{"compound": "rhombohedral Zn4MgS3Se2", "space_group": "R3m, rhombohedral", "method": "r2SCAN+D3(BJ)-ATM", "average electronic part of the relative permittivity": 5.395, "static refractive index n(0) averaged over directions": 2.323, "extraordinary minus ordinary refractive index": -0.029}
{"compound": "monoclinic Pb2Li2S3", "space_group": "C2/m, monoclinic", "method": "DFT (PBEsol)", "remark": "doubtful", "average electronic part of the relative permittivity": 8.752, "static refractive index n(0) averaged over directions": 2.958}
{"compound": "orthorhombic Cs5ClI4", "space_group": "Immm, orthorhombic", "system": "at the lattice parameters of Rb5ClI4", "method": "DFT (r2SCAN)", "average electronic part of the relative permittivity": 2.848, "static refractive index n(0) averaged over directions": 1.688}
{"compound": "15R-SiC", "space_group": "R3m", "system": "at 15 GPa", "method": "r2SCAN+D3(BJ)-ATM", "average electronic part of the relative permittivity": 6.479, "static refractive index n(0) averaged over directions": 2.545, "extraordinary minus ordinary refractive index": 0.045, "observed": "SiC (15-layer polytype, R3m): size of the birefringence = 0.0474 (doped, at 584 nm, interference fringes in a prism); SiC (15R, R3m) at ambient pressure: electronic permittivity = 6.52 (in the basal plane, 300 K), refractive index = 2.65 (in the basal plane)"}
{"compound": "KNa3H2O2Cl2", "space_group": "Pm", "method": "r2SCAN+D3(BJ)", "average electronic part of the relative permittivity": 2.351, "static refractive index n(0) averaged over directions": 1.533}
{"compound": "trigonal Mo2ScInO8", "space_group": "P-3m1, trigonal", "method": "DFT (LDA)", "average electronic part of the relative permittivity": 3.849, "static refractive index n(0) averaged over directions": 1.962, "extraordinary minus ordinary refractive index": -0.117}
{"compound": "MgHg2Be2ZnS6", "space_group": "Cm", "method": "DFT (r2SCAN)", "average electronic part of the relative permittivity": 5.785, "static refractive index n(0) averaged over directions": 2.405}
{"compound": "monoclinic Na3Fr2ICl4", "space_group": "Cm, monoclinic", "method": "DFT (r2SCAN)", "average electronic part of the relative permittivity": 2.546, "static refractive index n(0) averaged over directions": 1.595}